{"formula": "SnCd4Ca5", "sg": "P4/mmm", "case": "on the lattice of Ca5In4Sn", "xc": "HSE06", "calculated energy band gap [eV]": 0.00}
{"formula": "CuNi4Se8 (001) surface", "sg": "F-43m", "case": "14.8 Å film", "xc": "r2SCAN+rVV10", "calculated energy band gap [eV]": 0.00}
{"formula": "AuAgSr2Ba2O4F2", "sg": "C2/m", "case": "4 + 4 superlattice", "xc": "HISS+SOC", "calculated energy band gap [eV]": 3.99}
{"formula": "Bi2Sr4Sb", "sg": "I-42d", "xc": "HSE06", "calculated energy band gap [eV]": 0.00}
{"formula": "Ag2CaS2", "sg": "P-3m1", "case": "on the lattice of SrAg2S2", "xc": "PBE0+SOC", "calculated energy band gap [eV]": 2.48}
{"formula": "Ga2CuS4", "sg": "P-3m1", "case": "on the lattice of CrGa2S4", "xc": "HSE06", "calculated energy band gap [eV]": 0.00}
{"formula": "RhCo5Hf6", "sg": "C2/m", "xc": "r²SCAN", "calculated energy band gap [eV]": 0.00}
{"formula": "scheelite-type YVO4", "sg": "I41/a", "xc": "LDA", "calculated energy band gap [eV]": 2.73, "measured": "YVO4 (I41/amd): band gap 3.7 eV (host lattice of activated phosphor)"}
{"formula": "bismuth dioxide", "sg": "Pbcn", "xc": "G0W0 with spin-orbit coupling", "calculated energy band gap [eV]": 2.49, "measured": "BiO2 (C2/c): optical gap 2.0 eV (at an unstated temperature)"}
{"formula": "Sr2CuSi2O7", "sg": "P-421m", "xc": "HSE06", "calculated energy band gap [eV]": 3.95}
{"formula": "Ga0.867Ru0.133Sb", "sg": "F-43m", "case": "random substitutional alloy", "xc": "HSE06", "calculated energy band gap [eV]": 0.36}
{"formula": "AlMn6YGe5", "sg": "P-6m2", "xc": "r²SCAN", "calculated energy band gap [eV]": 0.00}
{"formula": "La4SiO2", "sg": "Cmcm", "xc": "r²SCAN", "calculated energy band gap [eV]": 0.00}
{"formula": "Hf4BaO9", "sg": "Pmmn", "xc": "AK13", "calculated energy band gap [eV]": 5.70}
{"formula": "C4H5NO4S", "sg": "P-1", "xc": "DD-RSH-CAM", "calculated energy band gap [eV]": 6.86}
{"formula": "Zr3Ga3Al2", "sg": "Pmmm", "case": "-0.75% biaxial strain in the (100) plane", "xc": "r2SCAN-L", "calculated energy band gap [eV]": 0.00}
{"formula": "Al2InSc2N5", "sg": "I4mm", "xc": "HSE06", "calculated energy band gap [eV]": 1.77}
{"formula": "LiTiO2", "sg": "Fddd", "xc": "HSE06", "calculated energy band gap [eV]": 1.17}
{"formula": "K4Bi2O5", "sg": "P-1", "xc": "HSE06", "calculated energy band gap [eV]": 3.69}
{"formula": "AgIr7", "sg": "Fm-3m", "xc": "HSE06", "calculated energy band gap [eV]": 0.00}
{"formula": "In5SnSb3Te", "sg": "P1", "xc": "HSEsol", "calculated energy band gap [eV]": 0.34}
{"formula": "calcium perrhenate", "sg": "P-3", "xc": "HSE06", "calculated energy band gap [eV]": 5.75}
{"formula": "(Ni0.125Mg0.875)2GeO4", "sg": "Fd-3m", "case": "random substitutional alloy", "xc": "HSE06", "calculated energy band gap [eV]": 4.50}
{"formula": "SnPb2Si3C6", "sg": "P1", "xc": "r²SCAN", "calculated energy band gap [eV]": 0.00}
{"formula": "CuCs2Br3Cl", "sg": "Immm", "xc": "HSE06", "calculated energy band gap [eV]": 0.30}
{"formula": "Mo2ZrHf3Ge4", "sg": "Amm2", "xc": "v2-sregTM", "calculated energy band gap [eV]": 0.00}
{"formula": "15R-SiC", "sg": "R3m", "case": "+1.6% biaxial strain in the (11-20) plane", "xc": "optB88-vdW", "calculated energy band gap [eV]": 1.95, "measured": "unstrained SiC (15R, R3m): band gap 3.0 eV (indirect)"}
{"formula": "La2BiCuSe5", "sg": "Cmc21", "xc": "HSE06", "calculated energy band gap [eV]": 1.16}
{"formula": "ZnCuScP2", "sg": "P3m1", "xc": "HSE06", "calculated energy band gap [eV]": 0.39}
{"formula": "Zn4MgSe2Te3", "sg": "R3m", "xc": "HSE06", "calculated energy band gap [eV]": 1.68}
{"formula": "SiTeO5", "sg": "Fddd", "xc": "r2SCAN+rVV10", "calculated energy band gap [eV]": 3.17}
{"formula": "PbRaTeO6", "sg": "P312", "xc": "HSE06", "calculated energy band gap [eV]": 3.19}